First-principles data

formula	space group	case	experimental value	theory	remark	result
CY<sub>2</sub>Zn	P6<sub>3</sub>/mmc, No. 194	-	-	r2SCAN meta-GGA	-	Re(ε) at 633 nm 3.3; dielectric loss factor ε″ at 633 nm wavelength 13
AuCu on a SiGe(110) substrate	-	-	-	r2SCAN with HSE06 band edges	this method failed its lab check	Φ<sub>Bn</sub> 0.74 eV; Φ<sub>Bp</sub> 0.29 eV
HfMg<sub>2</sub>O<sub>4</sub>	C2/m, No. 12	-	-	r2SCAN+D3(BJ)	-	lowest optical phonon frequency at Γ (imaginary shown as negative) 143.9 cm^-1; average electronic part of the relative permittivity 3.202; long-wavelength index of refraction (isotropic average) 1.789
S<sub>2</sub>Ta	R-3m, No. 166	-	S2Ta (Fmm2): volume = 35.06 Å³/atom (diffraction)	r2SCAN+D3(BJ)	-	cell volume per atom 19.6 Å³/atom
BiScTe<sub>3</sub>	P2/m, No. 10	temperature: 600, bands: hse06, carriers: electrons, doping: 19	-	r2SCAN's bands fitted to HSE06's (with spin-orbit coupling)	-	HSE06 band gap of the underlying bands, including spin–orbit coupling 0.65 eV
C<sub>30</sub>H<sub>30</sub>CoF<sub>6</sub>N<sub>6</sub>O<sub>2</sub>	P-1, No. 2	-	-	r2SCAN+rVV10	-	total magnetic moment per atom 0.04 μB/atom
As<sub>2</sub>O<sub>5</sub>(100)/monoclinic Ga<sub>2</sub>O<sub>3</sub>(100) heterojunction	-	-	-	r2SCAN+rVV10 with HSE06 band edges	-	band offset VBM(As<sub>2</sub>O<sub>5</sub>) − VBM(Ga<sub>2</sub>O<sub>3</sub>) -0.390 eV; band offset CBM(As<sub>2</sub>O<sub>5</sub>) − CBM(Ga<sub>2</sub>O<sub>3</sub>) -0.768 eV
Ta<sub>3</sub>W<sub>13</sub>	Amm2, No. 38	-	-	r2SCAN meta-GGA	-	Ta 5d PDOS at E<sub>F</sub> (states/eV/Ta atom) 0.30; W 5d PDOS at E<sub>F</sub> (states/eV/W atom) 0.26
F<sub>6</sub>MgW	R-3, No. 148	-	-	r2SCAN+U	without LO-TO splitting	top zone-centre optical mode 656 cm^-1
NaYZnCl6	P-31c	-	-	r2SCAN+rVV10	-	occupation n_4d per Y atom 1.6; occupation n_3d per Zn atom 10; normalized first moment of the occupied Zn 3d projected density of states about the VBM -4.66 eV; occupation n_3p per Cl atom 5.6; normalized first moment of the occupied Cl 3p projected density of states about the VBM -1.22 eV
Br<sub>2</sub>GaI	P-1, No. 2	-	-	BEEF-vdW	-	Hill shear modulus 2.94 GPa; VRH Young's modulus 7.51 GPa; Poisson's ratio (Voigt–Reuss–Hill average) 0.276
Co<sub>2</sub>CuNNi	P4/mmm, No. 123	-	-	r2SCAN meta-GGA	-	occupation n_3d per Co atom 7.7; occupied Co 3d band centre relative to E<sub>F</sub> -2.68 eV; occupation n_3d per Ni atom 8.8; occupied Ni 3d band centre relative to E<sub>F</sub> -2.17 eV; occupation n_3d per Cu atom 9.8; occupied Cu 3d band centre relative to E<sub>F</sub> -2.69 eV
Fe<sub>4</sub>MgNiO<sub>8</sub>	C2/m, No. 12	-	-	r2SCAN+U	-	rms atomic displacement of magnesium per Cartesian direction at 298 K 0.069 angstrom; rms atomic displacement of nickel per Cartesian direction at 298 K 0.064 angstrom; rms atomic displacement of iron per Cartesian direction at 298 K 0.063 angstrom; rms atomic displacement of oxygen per Cartesian direction at 298 K 0.070 angstrom
NiPt<sub>6</sub>Rh<sub>5</sub>	Immm, No. 71	-	-	r2SCAN meta-GGA	-	D(E<sub>F</sub>) with spin-orbit interaction 1.36 per eV per atom; cohesive energy per atom with spin-orbit coupling (SOC) 5.18 eV/atom
O<sub>2</sub>Si	I-42d, No. 122	N-for-O substitution (N<sub>O</sub>), in the growth that favours it most	-	r2SCAN with HSE06 band edges	-	defect formation energy at the valence band maximum (q = +1) 1.29 eV; defect formation energy at the valence band maximum (q = 0) 2.58 eV; defect formation energy at the valence band maximum (q = -1) 6.58 eV
Bi<sub>2</sub>GaY<sub>5</sub>	Pbam, No. 55	-	-	r2SCAN+rVV10	-	D(E<sub>F</sub>) with spin-orbit interaction 0.58 per eV per atom